First-principles data

formula  space group  case  experimental value  method  result
orthorhombic HfVB2 (hafnium vanadium boride)  Amm2  -  -  optB88-vdW  volume 11.1 Å³/atom
BiCuOS  P4/nmm  -  -  HSE06+SOC  undoped conductivity over relaxation time (a, 600 K) 0.00093 ×10¹⁸ per Ω m s; undoped conductivity over relaxation time (a, 900 K) 0.041 ×10¹⁸ per Ω m s; undoped conductivity over relaxation time (c, 600 K) 0.00037 ×10¹⁸ per Ω m s; undoped conductivity over relaxation time (c, 900 K) 0.013 ×10¹⁸ per Ω m s
P42/mnm MgF2 (100)/Fm-3m BaSe (100) interface  -  -  -  r2SCAN+rVV10  work of separation 0.625 J/m²; shortest distance across 2.53 Å; interface dipole 1.55 eV
monoclinic Y2Fe2B2C  C2/m  -  -  r2SCAN  bulk modulus 133 GPa
vacancy-ordered double perovskite Rb2SnCl6  Fm-3m  -  volume = 28.94 Å³/atom (diffraction)  MS-B86bl  volume 34.4 Å³/atom
Ga4PAsSb2  Amm2  at 0.5 GPa  -  sX-LDA  computed smallest direct gap 0.378 eV; median energy of the optical transitions 3.830 eV
BeZn3Se4  R3m  (11-20) surface, 7.8 Å film  -  r2SCAN  surface ionization energy 6.07 eV
orthorhombic La5Al2 intermetallic  Ibam  -  -  r2SCAN  bulk modulus 39 GPa
tetragonal CrCuAl2 intermetallic  P4/mmm  -  -  PBEsol+SOC  density of states within about 0.4 eV of the Fermi level 0.568 states/eV per atom; largest spin moment on one atom 1.786 μB; largest orbital moment on one atom, in size 0.007 μB
Sn3MgSSe3  R3m  on the lattice of Sn3CdSSe3  -  PBEsol  mean distance to the nearest neighbour 2.869 Å; mean distance from the Mg site to its 6 nearest neighbours 2.765 Å
I4/mmm Bi2O2Se (103)/Ibam SiSe2 (110) interface  -  -  -  r2SCAN+rVV10  work of separation 0.24 J/m²; shortest distance across 2.80 Å
monoclinic RbAuCl4 (rubidium tetrachloroaurate)  C2/c  -  -  PBE0  computed least direct gap 4.13 eV
tetragonal CuAuInGaTe4  I-4  (102) surface plane  -  r2SCAN+rVV10  surface energy 0.44 J/m2
trigonal La3Ga5TaO14 (lanthanum gallium tantalum oxide)  P321  -  -  r2SCAN  reflectance (450 nm) 10 %; reflectance (550 nm) 8 %; reflectance (633 nm) 7 %; reflectance (650 nm) 8 %
orthorhombic W2NiIr intermetallic  Pmmm  -  -  r2SCAN  reflectance (450 nm) 57 %; reflectance (550 nm) 61 %; reflectance (633 nm) 62 %; reflectance (650 nm) 62 %
tetragonal TaMn3Ni12 intermetallic  P4/mmm  -  -  r2SCAN  sizes of spin moments (with spin-orbit coupling, Mn) 3.61 μB; net spin moment (with spin-orbit coupling) 16.40 μB per formula unit